{"formula": "amorphous Si80B20 oxynitride with 53% N", "xc": "r²SCAN+rVV10", "remark": "a learned potential made the glass; the cells have voids", "S_vib(300 K) [k_B per atom]": 1.34, "zero-point energy (ZPE) [meV atom⁻¹]": 114}
{"formula": "As₄NiPd₃Sr₂", "sg": "P4̄m2", "xc": "r2SCAN", "convex hull distance ΔE_hull [meV atom⁻¹]": 51, "atomization energy per atom [eV per atom]": 3.97, "N(E_F) [per eV per atom]": 0.53, "Sommerfeld parameter γ from the bare DOS at E_F [mJ/(mol K²)]": 12.6, "mass per unit volume [g cm⁻³]": 7.28}
{"formula": "CuSiS2Se", "sg": "C2/m", "case": "+1.2% biaxial strain in the (001) plane", "xc": "PBEsol+DMFT", "electronic specific heat coefficient [mJ/(mol K²)]": 8.830}
{"formula": "Ru₂VZn", "sg": "Immm", "xc": "PBEsol+DMFT", "electronic specific heat coefficient [mJ/(mol K²)]": 10.404}
{"formula": "Ni₄Sn₆Y", "sg": "I4̄2m", "case": "(001) slab, film thickness 4.6 Å", "xc": "PBEsol+DMFT", "electronic specific heat coefficient [mJ/(mol K²)]": 25.30}
{"formula": "BiO(NO3)", "sg": "Pcca", "xc": "r²SCAN+rVV10", "constant-volume heat capacity at 50 K [J/(mol K)]": 30.0, "constant-volume heat capacity at 100 K [J/(mol K)]": 58.8, "constant-volume heat capacity at 200 K [J/(mol K)]": 87.0, "constant-volume heat capacity at 298 K [J/(mol K)]": 103.2, "constant-volume heat capacity at 600 K [J/(mol K)]": 129.0, "constant-volume heat capacity at 1000 K [J/(mol K)]": 140.4}
{"formula": "Ge₄Sc₅", "sg": "Cmce", "xc": "r²SCAN, harmonic", "ω_upper/ω_lower of the lowest phonon gap (r2SCAN, 1 if none)": 1, "r2SCAN ZPE [meV atom⁻¹]": 33.0, "S_vib(298 K, r2SCAN) [J/(mol K)]": 279.0}
{"formula": "Pu2Pt2Sn", "sg": "P4/mbm", "xc": "r2SCAN", "convex hull distance ΔE_hull [meV atom⁻¹]": 12, "atomization energy per atom [eV per atom]": 5.20, "N(E_F) [per eV per atom]": 1.18, "Sommerfeld parameter γ from the bare DOS at E_F [mJ/(mol K²)]": 13.85, "mass per unit volume [g cm⁻³]": 14.59, "ΔH_f (incl. SOC) [eV per atom]": -0.962}
{"formula": "S₅Sc₄Y", "sg": "Immm", "xc": "r2SCAN", "convex hull distance ΔE_hull [meV atom⁻¹]": 29, "atomization energy per atom [eV per atom]": 5.62, "N(E_F) [per eV per atom]": 0.51, "Sommerfeld parameter γ from the bare DOS at E_F [mJ/(mol K²)]": 12.0, "mass per unit volume [g cm⁻³]": 3.87}
{"formula": "Y4Sb3", "sg": "I-43d", "xc": "r²SCAN+rVV10", "S_vib(50 K) [J/(mol K)]": 37.1, "S_vib(100 K) [J/(mol K)]": 112.0, "S_vib(200 K) [J/(mol K)]": 217.0, "S_vib(298 K) [J/(mol K)]": 283.5, "S_vib(600 K) [J/(mol K)]": 403.9, "S_vib(1000 K) [J/(mol K)]": 492.1}
{"formula": "Au₂GaNi", "sg": "I4/mmm", "xc": "PBEsol+DMFT", "electronic specific heat coefficient [mJ/(mol K²)]": 6.140}
{"formula": "Y6NS5", "sg": "C2/m", "xc": "r2SCAN", "convex hull distance ΔE_hull [meV atom⁻¹]": 30, "atomization energy per atom [eV per atom]": 5.87, "N(E_F) [per eV per atom]": 0.35, "Sommerfeld parameter γ from the bare DOS at E_F [mJ/(mol K²)]": 10.0, "mass per unit volume [g cm⁻³]": 4.88}
{"formula": "C12A7 electride (Ca6Al7O16)", "sg": "I4̄3d", "xc": "r2SCAN", "300 K volume [Å³ per atom]": 15.03, "density ρ at T = 300 K [g cm⁻³]": 2.61, "static bulk modulus [GPa]": 105, "modulus of hydrostatic compression at a temperature of 0 K [GPa]": 102, "modulus of hydrostatic compression at a temperature of 300 K [GPa]": 101, "Cp at 300 K [J/(mol K)]": 528, "measured": "volume 14.79 Å³/atom (diffraction)"}
{"formula": "Mo2Be3B2", "sg": "C2/m", "xc": "r2SCAN", "convex hull distance ΔE_hull [meV atom⁻¹]": 8, "atomization energy per atom [eV per atom]": 5.36, "N(E_F) [per eV per atom]": 0.25, "Sommerfeld parameter γ from the bare DOS at E_F [mJ/(mol K²)]": 4.20, "mass per unit volume [g cm⁻³]": 6.11}
{"formula": "NiPd₂", "sg": "I4/mmm", "xc": "r2SCAN", "convex hull distance ΔE_hull [meV atom⁻¹]": 4, "atomization energy per atom [eV per atom]": 4.30, "N(E_F) [per eV per atom]": 0.84, "Sommerfeld parameter γ from the bare DOS at E_F [mJ/(mol K²)]": 5.97, "mass per unit volume [g cm⁻³]": 11.03}
{"formula": "CoPd₂", "sg": "C2/m", "xc": "PBEsol+DMFT", "electronic specific heat coefficient [mJ/(mol K²)]": 104.82}
{"formula": "Co₁₅Fe₂Sc₂", "sg": "R3̄m", "xc": "r2SCAN", "convex hull distance ΔE_hull [meV atom⁻¹]": 40, "atomization energy per atom [eV per atom]": 4.74, "N(E_F) [per eV per atom]": 0.68, "Sommerfeld parameter γ from the bare DOS at E_F [mJ/(mol K²)]": 30.4, "mass per unit volume [g cm⁻³]": 7.78}
{"formula": "BaF₅Y", "sg": "C2/c", "xc": "r2SCAN", "constant-volume heat capacity at 50 K [J/(mol K)]": 31.5, "constant-volume heat capacity at 100 K [J/(mol K)]": 81.9, "constant-volume heat capacity at 200 K [J/(mol K)]": 135.8, "constant-volume heat capacity at 298 K [J/(mol K)]": 154.7, "constant-volume heat capacity at 600 K [J/(mol K)]": 169.4, "constant-volume heat capacity at 1000 K [J/(mol K)]": 172.9}
{"formula": "Pt₂RhSb", "sg": "P4/mmm", "xc": "r2SCAN", "convex hull distance ΔE_hull [meV atom⁻¹]": 63, "atomization energy per atom [eV per atom]": 5.05, "N(E_F) [per eV per atom]": 0.49, "Sommerfeld parameter γ from the bare DOS at E_F [mJ/(mol K²)]": 4.64, "mass per unit volume [g cm⁻³]": 15.9, "ΔH_f (incl. SOC) [eV per atom]": -0.190}
{"formula": "CuAl2-type NiTa₂", "xc": "PET-OMAD-S (machine-learned potential)", "lowest zone-center optical phonon frequency (negative if imaginary) [cm-1]": 96.09, "isotropically averaged linear thermal expansion coefficient (TEC) at 300 K [ppm/°C]": 8.046, "linear thermal expansion coefficient perpendicular to the c axis at 300 K [ppm/°C]": 8.700, "linear thermal expansivity along c at 300 K [ppm/°C]": 6.739, "mode-averaged Grüneisen parameter at T = 300 K": 1.868, "C_p at 300 K [J/(mol K)]": 72.27}
{"formula": "Fe₆Mn", "sg": "C2/m", "case": "uniaxial strain ε = +1% along [010]", "xc": "PBEsol+DMFT", "remark": "not the ground state", "electronic specific heat coefficient [mJ/(mol K²)]": 53.074}
{"formula": "Cu₃Mn₂Sb₄", "sg": "P6₃/mmc", "xc": "r2SCAN", "convex hull distance ΔE_hull [meV atom⁻¹]": 90, "atomization energy per atom [eV per atom]": 3.16, "N(E_F) [per eV per atom]": 0.27, "Sommerfeld parameter γ from the bare DOS at E_F [mJ/(mol K²)]": 5.76, "mass per unit volume [g cm⁻³]": 7.78, "ΔH_f (incl. SOC) [eV per atom]": -0.011}
{"formula": "AsCrO₆Sn", "sg": "P4₂nm", "xc": "r²SCAN+U", "constant-volume heat capacity at 50 K [J/(mol K)]": 11.7, "constant-volume heat capacity at 100 K [J/(mol K)]": 47.7, "constant-volume heat capacity at 200 K [J/(mol K)]": 115.2, "constant-volume heat capacity at 298 K [J/(mol K)]": 156.6, "constant-volume heat capacity at 600 K [J/(mol K)]": 202.5, "constant-volume heat capacity at 1000 K [J/(mol K)]": 216.0}
{"formula": "CoNi3Al4", "sg": "Im-3m", "case": "double counting: fixed, bands: r2scan, kelvin: 600", "xc": "r²SCAN+DMFT at 600 K with a fixed double counting", "magnetic-ion contribution to the states at the poorer edge of the DMFT gap (0 if there is no gap or a wide band sets it) [%]": 0.00, "electronic heat capacity coefficient by DMFT [mJ/(mol K²)]": 14.4}
{"formula": "Ba₂CoMg₄Pt", "sg": "Amm2", "case": "Amm2 ordered phase, 44% dissimilar pairs", "xc": "PBEsol+DMFT", "electronic specific heat coefficient [mJ/(mol K²)]": 20.808}
{"formula": "melt-quenched amorphous Ge₅Sb₃₉Se₅₆", "xc": "r²SCAN+rVV10", "remark": "a learned potential made the glass", "S_vib(300 K) [k_B per atom]": 5.36, "zero-point energy (ZPE) [meV atom⁻¹]": 22.4}
{"formula": "TiTaN2", "sg": "P-3m1", "xc": "PET-OMAD-S (machine-learned potential)", "lowest zone-center optical phonon frequency (negative if imaginary) [cm-1]": 179.0, "isotropically averaged linear thermal expansion coefficient (TEC) at 300 K [ppm/°C]": 6.583, "linear thermal expansion coefficient perpendicular to the c axis at 300 K [ppm/°C]": 7.562, "linear thermal expansivity along c at 300 K [ppm/°C]": 4.627, "mode-averaged Grüneisen parameter at T = 300 K": 1.738, "C_p at 300 K [J/(mol K)]": 78.60}
{"formula": "Nb₃Te₄", "sg": "P6₃/m", "xc": "r²SCAN+DMFT at 600 K with a fixed double counting, paramagnetic", "E_g (DMFT, paramagnetic) [eV]": 0.0, "mass enhancement m*/m from DFT+DMFT": 1.10, "linear specific-heat coefficient γ (DMFT, per f.u.) [mJ/(mol K²)]": 9.2, "largest unscreened (instantaneous) local moment along one axis within DMFT [μ_B]": 1.69, "largest long-lived local moment of the paramagnet along a single axis from dynamical mean-field theory [μ_B]": 0.08, "measured": "band gap 0 eV (Nb3Te4 type, a metal, no gap), Sommerfeld coefficient 18.69 mJ/(mol K²)"}
{"formula": "C₃TiVW", "sg": "P3m1", "case": "(101̄0) biaxial strain, ε = +0.5%", "xc": "PBEsol+DMFT", "electronic specific heat coefficient [mJ/(mol K²)]": 7.500}
{"formula": "Pd3Cu2", "sg": "R-3m", "xc": "PBEsol+DMFT", "electronic specific heat coefficient [mJ/(mol K²)]": 14.670}
{"formula": "Co₅Si₃", "sg": "P6₃/mcm", "xc": "r2SCAN", "convex hull distance ΔE_hull [meV atom⁻¹]": 47, "atomization energy per atom [eV per atom]": 5.02, "N(E_F) [per eV per atom]": 0.59, "Sommerfeld parameter γ from the bare DOS at E_F [mJ/(mol K²)]": 11.12, "mass per unit volume [g cm⁻³]": 7.20}
{"formula": "barium peroxide (BaO2)", "sg": "Pnma", "xc": "r2SCAN", "constant-volume heat capacity at 50 K [J/(mol K)]": 18.9, "constant-volume heat capacity at 100 K [J/(mol K)]": 41.1, "constant-volume heat capacity at 200 K [J/(mol K)]": 58.2, "constant-volume heat capacity at 298 K [J/(mol K)]": 64.2, "constant-volume heat capacity at 600 K [J/(mol K)]": 71.1, "constant-volume heat capacity at 1000 K [J/(mol K)]": 73.2, "measured": "BaO2 (I4/mmm): heat capacity 66.9 J/(mol K) (298 K)"}